Calculated properties

tetragonal ordered Ta0.5Nb0.5Si2 in #123 / PBEsol / elastic constant C33: 419.9 GPa / elastic constant C44: 191.6 GPa / Drude ħω_p (rms average over x, y and z): 5.418 eV / Drude ħω_p (ab-plane component): 5.735 eV / ρ_0λ averaged over transport directions: 12.95 10⁻¹⁶ Ω m² / in-plane ρλ product: 11.93 10⁻¹⁶ Ω m²
α-quartz silicon dioxide in #152, pressure: 8 GPa / PBEsol / V/N: 11 A^3/atom; vs experiment: SiO2 (P3221) at ambient pressure: volume = 12.56 Å³/atom (diffraction)
tetragonal NaZnSb (sodium zinc antimonide) in #129, pressure: 3 GPa / PBE+SOC / mean density of states in a window of roughly ±0.2 eV centred on E_F: 0.080 states/eV per atom
monoclinic SrHgO2 in #15, gap: HSE06, wavelength: 589, thickness: 500 / r²SCAN with independent particles and HSE06's gap, where absorption reaches 1 per μm (remark: by direct transitions alone, 0.56 eV above the indirect gap) / photon energy at α = 1 × 10⁴ cm⁻¹: 4.60 eV
face-centered cubic potassium metal / PBEsol (remark: doubtful) / nearest-neighbor distance averaged over all atoms: 4.648 Å / unit-cell parameter a: 6.574 Å / minimum K–neighbor distance d_min: 4.648 Å
CuF in P3121 / r²SCAN+D4 / magnetization M: 0.0 μ_B/atom
rhombohedral lanthanum gallate, biaxial ε_∥ = +1.5%, (0001) plane / HSE06 / theoretical bandgap energy: 5.2 eV; vs experiment: unstrained LaGaO3 (orthorhombic perovskite, Pnma): band gap = 4.4 eV
rhombohedral BaTiO3 in R3m, -1.2% uniaxial strain along [1-100] / PBE / V/N: 14 A^3/atom; vs experiment: unstrained BaTiO3 (R3m): volume = 12.84 Å³/atom (diffraction)
trigonal Hf2FeP2 in #164 / r²SCAN+rVV10 / maximum magnetic moment on an individual atom: 1.18 μB / volume magnetization μ_0M: 0.00 T / absolute value of the spin polarization at E_F: 0.0 % / energy advantage of parallel spin alignment over the best alternative arrangement: -35 meV per magnetic atom
trigonal Cs3As5O9 in #157 / HSE06 / theoretical bandgap energy: 4.4 eV
rhombohedral Ni3UO6 in #148 / r²SCAN+rVV10 / V/N: 11 A^3/atom
diamond-cubic Ge in Fd-3m / PBEsol / compression modulus: 68 GPa; vs experiment: bulk modulus = 77 GPa (diamond structure, single crystal)
orthorhombic CeRuGa2 in #63 / r²SCAN / V/N: 19 A^3/atom
CoRuAl2 in P4/mmm / PBEsol / compression modulus: 206 GPa
half-Heusler TiCoSn, double counting: fixed, kelvin: 600 / PBEsol+DMFT at 600 K with a fixed double counting / relative DMFT spectral weight of the magnetic ions at the poorer gap edge (taken as 0 for no gap or a gap set by a wide band): 0.0 %
monoclinic MnTiBr5 in #12 / r²SCAN+U+rVV10 / density: 4.27 g/cc / decomposition energy ΔE_d (compound minus competing phases): 8 meV per atom
cubic Al (aluminum) in #225, biaxial ε_∥ = +0.8%, (111) plane / EAM (force field) / V/N: 17 A^3/atom; vs experiment: unstrained Al (Fm-3m): volume = 16.60 Å³/atom (diffraction)
monoclinic CaZrSi2O7 in #5 / HSE06 / theoretical bandgap energy: 6.6 eV
hexagonal LuAuGe in #186, (0001)-plane biaxial strain: +4.5%, cell clamped out of plane / PBEsol / ρ_0 × λ (∥ c): 120.7 10⁻¹⁶ Ω m² / strain energy: 63.03 meV per atom / mean in-plane stress σ_∥ (positive = tensile): 10.15 GPa
zinc-blende indium(III) phosphide, +1.2% [111] uniaxial strain / PBE / V/N: 27 A^3/atom; vs experiment: unstrained InP (F-43m): volume = 25.27 Å³/atom (diffraction)
Li3Ag9Au4Te8 in C2 / r²SCAN+rVV10 / density: 8.40 g/cc / decomposition energy ΔE_d (compound minus competing phases): 15 meV per atom / cohesive energy per atom: 3.13 eV/atom
orthorhombic Na3AuO2 in #72 / HSE06 / theoretical E_g^dir: 2.59 eV
ScCuS2 in P3m1, -0.8% uniaxial strain along [0001] / PBEsol / theoretical min. direct gap: 1.486 eV; vs experiment: unstrained ScCuS2 (P3m1): smallest direct gap = 2.3 eV (optical absorption)
tetragonal Zr4ZnP in #124 / r²SCAN / density: 6.63 g/cc / cohesive energy per atom: 5.29 eV/atom / Fermi-level density of states: 0.755 per eV per atom
rhombohedral InGaPAs in #160, (0001)-plane biaxial strain: +2.4%, cell clamped out of plane / PET-MAD-S 1.6 (machine-learned potential) / frequency of the lowest Γ-point optical mode (negative values denote imaginary frequencies): 62.85 cm-1
α-iron trifluoride / r²SCAN+U / density: 3.66 g/cc; vs experiment: density = 3.52 g/cm³ (293 K)
trigonal Ga2AlAs3 (11-20) in #156, 4.1 Å slab / PBE / VBM depth below vacuum: 5.4 eV
monoclinic NiTe2 (nickel ditelluride) in #15 / r²SCAN, of the electrons alone, at long wavelengths / double refraction: 1.053 / RI: 4.702
zinc-blende CdS in F-43m, at 2 GPa / GW (G0W0 from PBE) / theoretical min. direct gap: 2.024 eV; vs experiment: CdS (sphalerite, F-43m) at ambient pressure: band gap = 2.42 eV (298 K)
Lu5YCu4 in Cm / r²SCAN / maximum magnetic moment on an individual atom: 0.13 μB / volume magnetization μ_0M: 0.07 T / absolute value of the spin polarization at E_F: 7 %
rhombohedral BiAu3I6 in #146 / r²SCAN+rVV10 / density: 6.77 g/cc / decomposition energy ΔE_d (compound minus competing phases): 52 meV per atom / cohesive energy per atom: 2.44 eV/atom
tetragonal Ir2FeGa in #123 / r²SCAN / V/N: 14 A^3/atom